DFT results

Experimentally, KAgC2 (P4/mmm) has a highest zone-centre phonon of 1963 cm⁻¹ (Raman). At the PET-OMat-S (machine-learned potential) level, KAgC₂ [P4₂/mmc] (remark: without LO-TO splitting) shows a highest zone-center phonon of 1989 cm-1.
At the PBEsol level, ordered Lu₂TiMg₀.₅Zn₀.₅N [I4/mmm] (remark: without LO-TO splitting) shows a highest zone-center phonon of 538 cm-1.
At the PBEsol level, ZnGa₂SnN₄ [I4̄2m] (remark: without LO-TO splitting) shows a highest zone-center phonon of 653 cm-1.
Measurements on BiTe (P-3m1) find a highest zone-centre phonon of 128 cm⁻¹ (film, Raman at room temperature). According to PBEsol, BiTe [Fm-3m] (on the lattice of InTe) (remark: without LO-TO splitting) has a highest zone-center phonon of 137 cm-1.
At the r2SCAN+rVV10 level, CsHgBr3 [P3121] (remark: without LO-TO splitting) shows a highest zone-center phonon of 214 cm-1.
At the PBEsol level, ordered Mg₀.₅Hg₀.₅Te [Pmn2₁] (remark: without LO-TO splitting) shows a highest zone-center phonon of 223 cm-1.
At the PET-OMat-S (machine-learned potential) level, TaW₂S₄ [C2/m] (in the VW₂S₄ lattice) (remark: without LO-TO splitting) shows a highest zone-center phonon of 408 cm-1.
According to r2SCAN+rVV10, BaSr2CaSb2O [I4mm] (remark: without LO-TO splitting) has a highest zone-center phonon of 302 cm-1.